First-principles data

With r2SCAN+rVV10, we obtain for monoclinic Na3PmBi2Te6 (space group C2/m, no. 12) an atomic volume of 32.4 Å³ per atom.
With r²SCAN, we obtain for rhombohedral CaBi2TiO6 (space group R3, no. 146) an atomic volume of 14.1 Å³ per atom.
With vdW-DF2, we obtain for anti-NiAs-type niobium nitride (at 1.5 GPa, starting from the NiAs-type structure) an atomic volume of 11.6 Å³ per atom. When NbN (P63/mmc) at ambient pressure is measured, the volume is 10.55 Å³/atom (diffraction).
Calculations on orthorhombic NbMoFeCoSi2 (space group Pmn21, no. 31) with r²SCAN yield an atomic volume of 13.0 Å³ per atom.
Calculations on monoclinic LaFeCo2 (space group C2/m, no. 12) with HSE12 (remark: doubtful) yield an atomic volume of 20.5 Å³ per atom.
With r2SCAN+rVV10, we obtain for alpha-platinum dioxide (space group P-3m1, no. 164) an atomic volume of 11.3 Å³ per atom.
With SevenNet-l3i5 (machine-learned potential), we obtain for orthorhombic Y3IrO7 (space group C2221, no. 20) (remark: not the ground state) an atomic volume of 13.4 Å³ per atom.
Calculations on InSbO4 (space group Cmmm) with r²SCAN yield an atomic volume of 12.3 Å³ per atom.
Calculations on Sr2Pd3AuGe4 (space group P-4m2) with r²SCAN yield an atomic volume of 20.1 Å³ per atom.
Calculations on AgBiP2S6 (space group P-1) with r2SCAN+rVV10 yield an atomic volume of 21.9 Å³ per atom. When it is measured, the volume is 21.67 Å³/atom (293 K, diffraction).
Calculations on SrCu2F6 (space group C2/c) with r²SCAN yield an atomic volume of 13.2 Å³ per atom.
Calculations on cubic zinc hexafluorotitanate (ZnTiF6) (space group Fm-3m, no. 225) (under biaxial strain of -1.5% in the (001) plane) with PBEsol yield an atomic volume of 14.3 Å³ per atom.
Calculations on C12H18BaN8O10 (space group C2) with r2SCAN+rVV10 yield an atomic volume of 9.3 Å³ per atom.
With r²SCAN, we obtain for rhombohedral CaAgAl2 (space group R-3m, no. 166) an atomic volume of 20.1 Å³ per atom.
With PBEsol, we obtain for Ti3Se5 (space group C2/c) (+1.2% uniaxial strain along [010]) an atomic volume of 19.9 Å³ per atom.
Calculations on tetragonal MnGaAl (space group P42/mmc, no. 131) with r²SCAN yield an atomic volume of 16.3 Å³ per atom.
Calculations on orthorhombic NbWC2 (space group Pmc21, no. 26) (SL with (m, n) = (4, 4)) with PBEsol yield an atomic volume of 10.8 Å³ per atom.
Calculations on trigonal LiAcPt2Sn2 (space group P-3m1, no. 164) with r²SCAN yield an atomic volume of 22.5 Å³ per atom.
Calculations on trigonal Cs2Ge3Te4 (space group P-3, no. 147) with r2SCAN+rVV10 yield an atomic volume of 39.2 Å³ per atom.
With r²SCAN, we obtain for trigonal Ag3ScI6 (space group P31m, no. 157) an atomic volume of 37.9 Å³ per atom.
With SevenNet-l3i5 (machine-learned potential), we obtain for trigonal SnGeSi (space group P-3m1, no. 164) an atomic volume of 25.9 Å³ per atom.
Calculations on monoclinic Na3Ag2AuF6 (space group C2/m, no. 12) with r²SCAN yield an atomic volume of 14.9 Å³ per atom.
With r²SCAN, we obtain for tetragonal ScAgOSe (space group P4/nmm, no. 129) an atomic volume of 16.7 Å³ per atom.
Calculations on monoclinic Ba3SrCu4O8 (space group Cm, no. 8) with PBEsol yield an atomic volume of 15.6 Å³ per atom.